First-principles data

At the PET-MAD-S 1.6 (machine-learned potential) level, Ti6N (space group P-31m) shows a lowest optical phonon frequency at Γ (imaginary shown as negative) of 152.1 cm^-1.

According to HSE06 hybrid DFT, a Be monovacancy in Ag2BeSiSe4 (space group I-4, #82) (remark: further charges may be stable) has an E(-1/-2) - E_VBM of 0.81 eV and an E_CBM - E(-1/-2) of 1.63 eV.

At the r²SCAN+U level, BiCr3(BO3)4 (space group R32, #155) shows a magnetic moment per atom of 0.45 Bohr magnetons per atom.

At the r2SCAN meta-GGA level, BaSc2S4 (space group Pnma, #62) (temperature: 300 K) shows a phonon thermal conductivity in the a direction inside one 100 nm grain of 1.7 W m⁻¹ K⁻¹, a lattice contribution to the thermal conductivity along b within one grain of size 100 nm of 4.0 W m⁻¹ K⁻¹ and a grain-interior phonon thermal conductivity parallel to c at 100 nm grain size of 1.5 W m⁻¹ K⁻¹.

At the r²SCAN+U level, spinel Li2NiGe3O8 shows a modulus of rigidity of 87 GPa and a Young's modulus of elasticity of 218 GPa.

At the SCAN level, BaPbCl4 (space group P4/mmm, #123) shows an atomic volume of 30.4 Å³ per atom.

At the r2SCAN meta-GGA level, Sb in place of Si at the interface of NiSi(010) on Si(001) (1.69×10¹⁴ per cm²) (remark: an idealized interface; this method failed its lab check) shows a site energy w.r.t. the main interface site (substitutional, bulk-like Si) of 0.78 eV, an energy at the substitutional site in the seventh Si atomic layer relative to the main interface site of 0.67 eV, a site energy when replacing a host atom in the third silicon atomic layer, with the main interface site taken as zero of 0.27 eV, an energy for Si-site substitution in the second atomic layer of Si with respect to the main interfacial site of 0.15 eV, a relative energy when substituting for Si in the first Si atomic layer (main interface site = 0) of 0.00 eV and a substitutional impurity energy on the silicon site in the bulk region of NiSi, referenced to the principal interface site of 1.12 eV.

According to r²SCAN+rVV10, a (010) slab of C8H8Br2CoN2S2 (space group C2/c, #15) (top layer 2 Br, then 4 H, from the bulk band edges) has an E_vac − E_CBM of 4.52 eV.

At the r2SCAN meta-GGA level, La2NiPt6B (space group R-3m) shows a Ni-site μ_spin magnitude (incl. SOC) of 0.88 μB.

According to PET-MAD-S 1.6+D3(BJ) (machine-learned potential), CdHgZn2S4 (space group R3m) has a bulk elastic modulus of 67 GPa.

When GeF2 (P212121) is measured, the cohesive energy is 4.19 eV per atom (heats of formation). When GeF2 (orthorhombic, P212121) is measured, the density is 3.64 g/cm³ (298 K). At the r²SCAN+rVV10 level, GeF2 (space group C2/c) shows an E above hull of 39 meV atom⁻¹, a cohesive energy E_c of 4.13 eV per atom and a ρ_calc of 4.00 g/cm³.

At the r²SCAN+U level, olivine LiFeAsO4 (space group Pnma) shows an E_form of -1.79 eV per atom.

At the HSE06 hybrid DFT level, a defect pair of an O monovacancy and a Si monovacancy in zircon-type ZrSiO4 (remark: v_O–v_Si can rearrange into a lower defect) shows a metastable acceptor ionization energy (0/-1) of 2.48 eV, a metastable E_CBM - E(0/-1) of 3.97 eV, a metastable E(-1/-2) - E_VBM of 2.26 eV and a metastable E_CBM - E(-1/-2) of 4.19 eV.

At the WC level, LaFeF6 (space group Fm-3m, #225) shows a largest on-site spin moment of 4.086 μB.

At the r2SCAN meta-GGA level, 3R-CuInO2 shows a band gap pressure coefficient of 25.9 meV/GPa, a calculated band gap volume deformation potential of -3.45 eV, a calculated V(∂E_g^dir/∂V) of -4.01 eV and a bulk modulus (K) of 133 GPa.

According to r2SCAN meta-GGA, NiRuGaAl (space group Pmmm) has a real part of the dielectric function at 633 nm of -3.1 and an imaginary relative permittivity (2nk) at 633 nm of 20.

According to r2SCAN meta-GGA, Ba7Sc6Al2O19 (space group P6_3/mmc, #194) has an E above hull of 0.0 meV atom⁻¹, a cohesive energy E_c of 6.37 eV per atom and a ρ_calc of 5.13 g/cm³.

At the r²SCAN+rVV10 level, a (1-11) slab of Te7O6F30 (space group P-1, #2) shows a surface energy γ of 0.15 J/m2.

At the r²SCAN+rVV10 level, La4PBr5 (space group C2/m) shows a La–P nearest-neighbor distance of 2.79 Å and a La–Br nearest-neighbor distance of 3.04 Å.

At the r²SCAN+U level, CuFeV4O12 (space group C2) shows an atomic volume of 13.4 Å³ per atom.

At the DFT (PBEsol) level, MgCd4Se2Te3 (space group I-4m2, #119) shows an atomic volume of 31.2 Å³ per atom.

According to HSE06 hybrid DFT, MoRh (space group Pmma) has an average DOS within approximately ±0.4 eV of the Fermi level of 0.486 states/eV per atom.

At the r²SCAN with HSE06 band edges level, the interface between WNi4 and O-terminated diamond(001) (remark: this method failed its lab check) shows an n-type Schottky barrier height of 3.76 eV and a p-type Schottky barrier height of 1.53 eV.

At the r2SCAN meta-GGA level, CaInGaSn (space group Pmmm, #47) shows an unscreened free-electron (Drude) plasma energy of 7.29 eV, a minimum Drude plasma frequency over polarization directions of 6.42 eV, a first (lowest) plasmon energy of 12.72 eV, a plasmonic quality factor −ε_1/ε_2 at 633 nm of 1.2, a solar absorptance α_s (opaque) of 19 % and a visible transmittance T_vis at a film thickness of 10 nm of 20 %.

At the r2SCAN meta-GGA level, ZnScInS4 (space group Imma, #74) shows a magnitude of the Sc quadrupole coupling constant of 4.37 MHz, a highest zero-field quadrupole resonance frequency of the Sc nuclei of 0.917 MHz, an EFG tensor eigenvalue V_zz for In of 2.81 ×10²¹ V/m², an EFG asymmetry parameter η at the In site of 0.11, a magnitude of the In quadrupole coupling constant of 52.4 MHz and a highest zero-field quadrupole resonance frequency of the In nuclei of 8.73 MHz.

At the r2SCAN meta-GGA level, Ti4CuSnC2 (space group P-6m2, #187) shows a 5p orbital population per Sn atom (occupied states) of 2.9, a 2p orbital population per C atom (occupied states) of 3.4 and an E_F-referenced center of mass of the occupied C 2p partial DOS of -3.57 eV.

At the HSE06 + SOC level, holes in NaCuTe (space group P4/nmm) shows a S (600 K, doping 1e+18 cm⁻³) of 542 μV/K, a S (600 K, doping 1e+19 cm⁻³) of 350 μV/K, a S (600 K, doping 1e+20 cm⁻³) of 190 μV/K and a S (600 K, doping 1e+21 cm⁻³) of 82 μV/K.

According to r2SCAN meta-GGA, Mg2La3Ag (space group P4/mmm) has a unit cell dimension a of 3.940 Å and a c lattice constant of 11.65 Å.

At the r2SCAN meta-GGA level, the (01-18) surface of Ho4BS3 (space group R-3m) shows a surface energy γ of 0.86 J/m2.

At the DFT-LDA level, SrMgO2 (space group P4/nmm, #129) shows a hole effective mass (harmonic mean over directions) of 1.377 mₑ.

According to DFT (PBEsol), In2Al4P3Sb3 (space group P3m1) (-1% biaxial strain in the (0001) plane) has an atomic volume of 25.8 Å³ per atom.

Experimentally, unstrained ZnV2O6 (C2/m) has a band gap of 2.09 eV (powder, diffuse reflectance). According to HSE06 hybrid DFT, ZnV2O6 (space group C2, #5) (sheared by +3.6% between the [010] and [001] axes) has a calculated bandgap energy of 4.10 eV.